DFT results

We ran DFT (r2SCAN) on LiTi3O4 (#221) and found that its v_F (rms) is 4.47 10⁵ m/s.
We ran PBE+D3(BJ) on WSSe (#6) (remark: doubtful) and found that its mean electronic dielectric constant ε_∞ is 12.40 and its polarization-averaged long-wavelength refractive index is 3.521.
When a 2D form of GeSb2Se4 (#160) (1-layer slab) is calculated with rev-vdW-DF2, the cleavage energy E_cl is 0.4 J/m2.
When AlBN2 (P-4m2) is calculated with hybrid DFT (HSE06), the computed lowest direct bandgap is 4.400 eV.
When HfSiC2 (#115) is calculated with DFT-PBE, the elastic stiffness constant C44 is 26.55 GPa, the isotropic Poisson ratio (VRH) is 0.381, the polycrystalline longitudinal sound velocity is 5.587 km s⁻¹, the speed of sound (shear waves, polycrystal) is 2.450 km s⁻¹ and the Debye temperature from elastic wave velocities is 347.5 K.
When CdO (Fm-3m) (+1.5% biaxial strain in the (111) plane) is calculated with DFT-PBEsol, the min. optical phonon freq. at Γ (imag. as negative) is 234.6 1/cm.
When InB3N4 (#215) (under biaxial strain of +0.75% in the (001) plane) is calculated with DFT-PBE, the computed energy band gap is 3.3 eV.
We ran DFT (r2SCAN) on calcium magnesium orthosilicate olivine and found that its crystal density is 3.06 g/cm3, its energy relative to competing phases is -14 meV per atom and its cohesive energy of the solid is 6.05 eV per atom. Experimentally, CaMgSiO4 (Pnma) has a density of 3.054 g/cm³ (monticellite, calculated from unit cell, X-ray density).
We ran DFT (r2SCAN) on rock-salt zirconium carbide (uniaxial [110] strain of +3%, laterally clamped) and found that its N(E) within ~0.2 eV of E_F is 0.135 states/eV per atom, its direction-averaged Drude plasma frequency is 3.300 eV, its (ρλ)_avg over directions is 30.33 10⁻¹⁶ Ω m², its energy difference ΔE with respect to the unstrained lattice is 15.83 meV per atom and its uniaxial tensile stress (negative in compression) is 12.60 GPa.
We ran DFT-PBE on PbMgSe2 (#166) and found that its lattice parameter a is 4.130 angstrom, its c lattice constant is 20.63 angstrom, its crystal density is 6.366 g/cm3, its ⟨d_NN⟩ is 2.875 angstrom and its mean bond length at the Pb site for 6-fold coordination is 3.087 angstrom.
We ran the Bethe-Salpeter equation (on r2SCAN's bands) on SrSn2Cl6 (P-62m) and found that its lowest singlet exciton binding energy from the Bethe–Salpeter equation is 0.246 eV, its splitting between the lowest singlet and the lowest bright exciton is 0.000 meV, its total oscillator strength f_tot of the first bright exciton is 0.81 per nm³ and its first bright exciton's oscillator strength in its most strongly absorbed polarisation is 2.4 per nm³.
When TaVN2 (#44) is calculated with DFT (r2SCAN), the formation energy from the elements is -1.3 eV per atom.
When a 2D form of InSbSe2Te (two monolayers stacked with a 180° twist, tellurium above selenium) is calculated with DFT (LDA) (remark: doubtful: the gap is so narrow that the bands may be crossed or inverted), the computed lowest direct bandgap is 0.641 eV.
We ran r2SCAN+rVV10 on KReN2 (#166) and found that its magnetic moment is 0.0 μB/atom.
When LaTe2 (Pnma) is calculated with DFT-PBE, the crystal density is 6.72 g/cm3, the energy relative to competing phases is 129 meV per atom, the cohesive energy of the solid is 4.29 eV per atom and the electronic DOS g(E_F) is 0.97 per eV per atom. Measurements on LaTe2 (Fe2As structure, P4/nmm) find a density of 6.82 g/cm³.
We ran PBEsol+DMFT at 600 K with J = 0.65 eV, paramagnetic on infinite-layer SrFeO2 (P4/mmm) (j: 0.65, double counting: following, kelvin: 600) and found that its PM-state E_gap (DMFT) is 0.8 eV, its largest long-lived local moment along one axis in paramagnetic DMFT is 3.8 μ_B and its largest equal-time local moment ⟨m_z²⟩^(1/2) from dynamical mean-field theory (DMFT) is 3.80 μ_B.
When SnPbGe2 (Pmn21) (-3% biaxial strain in the (001) plane) is calculated with DFT (r2SCAN), the cell volume per atom is 29 Å³/atom.
When Ba2AgSb (Fm-3m) is calculated with hybrid DFT (HSE06), the computed minimum direct band gap is 0.93 eV, the crystal density is 5.75 g/cm3 and the energy relative to competing phases is 46 meV per atom.
We ran DFT-PBEsol on ε-TiH2 (I4/mmm) (+3.38% shear strain between [001] and [110]) and found that its electron-phonon resistivity at 300 K is 23 μΩ-cm. In experiments on unstrained TiH2 (Fm-3m), the resistivity is 71 μΩ cm (polycrystal, 298 K, AC impedance at 10 Hz).
We ran DFT (r2SCAN) on AuCu3-type YIn3 (Pm-3m) and found that its N(E) within ~0.2 eV of E_F is 0.421 states/eV per atom, its average v_F is 7.553 10⁵ m/s, its direction-averaged Drude plasma frequency is 6.558 eV and its (ρλ)_avg over directions is 10.98 10⁻¹⁶ Ω m².
We ran PBE+D3(BJ) on a 2D form of ordered Zr0.5Ti0.5Br (two monolayers in the same orientation, bromine above bromine) and found that its N(E) within ~0.2 eV of E_F is 0.599 states/eV per atom and its bilayer E_bind per unit area is 0.294 J/m2.
When SrNi5P3 (#63) is calculated with DFT (r2SCAN), the formation energy from the elements is -0.8 eV per atom.
We ran DFT (r2SCAN) on AcGe (#63) and found that its magnetic moment is 0.2 μB/atom.
When Ti2AlC MAX phase (#194) (under biaxial strain of +2% in the (0001) plane) is calculated with vdW-DF, the N(E) within ~0.2 eV of E_F is 0.337 states/eV per atom.